Laboratory data

compound & method & formation enthalpy [kJ/mol] \\
\hline
CuN3 (I41/a) & experiment & 281.3 \\
Y5Sn3 (P63/mcm) & experiment & -582.4 \\
Er0.22Yb0.78PO4 (I41/amd, 298 K) & experiment & -1944 \\
MgSiO3 (P21/c, 298 K) & experiment & -1550 \\
TiB2 (P6/mmm) & experiment & -323.9 \\
Sc5Ga3 (P63/mcm, powder, 298 K) & experiment & -475.2 \\
NH4N3 (Pmna) & experiment & 112.1 \\
InTe (I4/mcm, 298.15 K) & experiment & -71.2 \\
NiS2 (Pa-3, 298 K) & experiment & -124.9 \\
V8O15 (P-1, powder, 298.15 K) & experiment & -5490 \\
CaNaPO4 (Pna21, powder, beta, orthorhombic low-temperature phase, 298.15 K) & experiment & -2018 \\
Cu3SbS4 (I-42m, powder, 298 K) & experiment & -248 \\
Mg2Ni (P6222) & experiment & -39.57 \\
SrUO4 (Pbcm) & experiment & -1985 \\
LiH2ClO (Cmcm, powder, 298.15 K) & experiment & -712.5 \\
TiCu (P4/nmm, powder) & experiment & -19.2 \\